Computed values

r2SCAN + SOC run on AlSiTe3 [P-31m, no. 162], p-type carriers (remark: The undoped crystal's own electrons and holes change the coefficient by 10 μV/K or more up to 10¹⁸ per cm³ at 900 K, and the second set's often at heavier doping and lower temperature too. Those values hang on the gap, and on giving electrons and holes the same relaxation time. r2SCAN usually makes a gap too narrow. HSE06 gives these bands a gap of 1.47 eV) finished: thermoelectric power (TEP) at room temperature with doping of 1e+18 per cubic centimetre = 434 uV/K, thermoelectric power (TEP) at room temperature with doping of 1e+19 per cubic centimetre = 248 uV/K, thermoelectric power (TEP) at room temperature with doping of 1e+20 per cubic centimetre = 136 uV/K, thermoelectric power (TEP) at room temperature with doping of 1e+21 per cubic centimetre = 85 uV/K
r2SCAN0 run on zinc-blende SiC finished: low-frequency dielectric constant = 9.3; vs measured: static permittivity = 9.72
r²SCAN run on CoSi2 on AlGaSb2(001) finished: interfacial energy γ = 1.53 J/m^2
HSE06 + SOC run on BaSr2AsN [P4/mmm, no. 123], p-type carriers finished: max. power factor/τ (T = 300 K) = 9.1 ×10¹⁰ W/(m K² s), max. power factor/τ (T = 600 K) = 30 ×10¹⁰ W/(m K² s), max. power factor/τ (T = 900 K) = 54 ×10¹⁰ W/(m K² s)